First-principles data

SCAN run on Y2InN3 [P-3m1], on the lattice of Sc2InN3 finished: orientationally averaged effective hole mass (harmonic average) = 0.408 m_e
PBEsol, of the electrons alone run on ordered Na0.5Li0.5MgF3 [R3, rhombohedral] finished: optical refractive index = 1.413, double refraction = 0.000
HSE06+D3 run on InOCl [Pmmn] finished: calculated bandgap = 4.1 eV
PBEsol run on zinc blende BeSe, +2.4% uniaxial deformation along [110], cell otherwise fixed finished: mean distance to the closest neighbouring atom = 2.229 angstrom, minimum first-shell distance around Se = 2.229 angstrom, largest Se–ligand distance in the first coordination shell = 2.249 angstrom
PET-OMAD-S (machine-learned potential) run on ordered Hg0.5Zn0.5S0.5Se0.5 [R3m, rhombohedral] finished: B0 = 58 GPa
PBEsol run on molybdenum boride (MoB2) [P6_3/mmc, hexagonal] finished: mean atomic volume = 9 Å^3/atom; vs experimental value: MoB2 (P6/mmm): volume = 8.14 Å³/atom (diffraction)
the learned potential PET-OMATPES, at its own relaxed structure and not DFT's run on strontium vanadium fluoride (SrV2F6) [P-31m, trigonal] finished: volume V after geometry optimisation with a machine-learned force field = 14.82 Å^3/atom, MLFF-predicted E_form after MLFF relaxation = -3.414 eV per atom, ML-potential decomposition energy (negative if stable, all structures relaxed with the same potential) = 24 meV atom⁻¹
r²SCAN run on YbBrF [P4/nmm, tetragonal] finished: calculated density = 7.35 g/cm3, energy above the convex hull of competing phases = -49 meV atom⁻¹
GW (G₀W₀@PBE) run on zinc blende BeTe, (001) in-plane biaxial strain of -1.6% finished: calculated bandgap = 2.6 eV; vs experimental value: unstrained BeTe (F-43m): band gap = 2.8 eV
PET-OMat-S (machine-learned potential) run on ordered Cd0.5Zn0.5Se [P-4m2, tetragonal] finished: mean κ_lat (T = 300 K) = 6.925 W/mK, 300 K lattice thermal conductivity (LTC) transverse to the c axis = 7.145 W/mK, c-axis lattice thermal conductivity at 300 K = 6.485 W/mK, average lattice thermal conductivity of the isotopically pure crystal at 300 K = 7.083 W/mK
HSE06 run on Cs3IO5 [Cmcm, orthorhombic] finished: magnetic moment = 0.0 Bohr magnetons per atom
r²SCAN run on barium tantalum molybdenum oxide (Ba2TaMoO6) [Pmma, orthorhombic] finished: mean atomic volume = 14 Å^3/atom
r²SCAN run on NiAs-type LaI finished: mean atomic volume = 33 Å^3/atom; vs experimental value: volume = 32.46 Å³/atom (diffraction)
r²SCAN run on KMo(CO3)2 [R-3] finished: max. atomic moment = 1.73 μB, μ0M = 0.00 T, ferromagnetic stabilization energy relative to the lowest competing magnetic order = -2 meV per magnetic atom
MACE-MPA-0+D3(BJ) (machine-learned potential) run on ordered Mg0.5Cd0.5Cl2 [C2/m, monoclinic], two-dimensional crystal, layer count 3 finished: cleavage energy = 0.2 J/m^2
EAM (force field) run on Pd [Fm-3m, cubic], (001) in-plane biaxial strain of +1.5% finished: strain energy Es = 2.676 meV atom⁻¹, ⟨σ∥⟩ (tension positive) = 1.829 GPa
r2SCAN+rVV10 run on SnCsBr2Cl [Pmc2_1, orthorhombic] finished: E_form = -1.5 eV per atom
HSE06 run on RbCdBr3 [Pm-3m] finished: calculated minimum direct energy gap = 2.56 eV
r²SCAN run on intermetallic Th2ReOs3 [R-3m, rhombohedral] finished: shear modulus μ = 45 GPa, Young's modulus (Y) = 127 GPa
PBEsol run on strontium silver phosphide (SrAgP) [P6_3/mmc, hexagonal] finished: mean atomic volume = 23 Å^3/atom; vs experimental value: volume = 23.09 Å³/atom (diffraction)
HSE06 run on V2O3F [Amm2, orthorhombic] finished: HSE06 band gap = 1.93 eV
PBE run on thallium nickel manganese oxide (Tl2NiMnO6) [Fm-3m, cubic] finished: calculated density = 9.18 g/cm3, energy above the convex hull of competing phases = 319 meV atom⁻¹, atomisation energy per atom = 3.87 eV per atom, total density of states (TDOS) at EF = 0.29 per eV per atom
r²SCAN run on RbBi3O4Cl2 [Amm2] finished: calculated density = 6.81 g/cm3, energy above the convex hull of competing phases = 15 meV atom⁻¹, atomisation energy per atom = 3.67 eV per atom
r²SCAN run on yttrium scandium aluminum nitride (YScAlN3) [Imm2, orthorhombic], +3.6% uniaxial deformation along [001], cell otherwise fixed finished: orientationally averaged effective hole mass (harmonic average) = 0.402 m_e, strain energy Es = 18.26 meV atom⁻¹, uniaxial stress (tension positive) = 13.73 GPa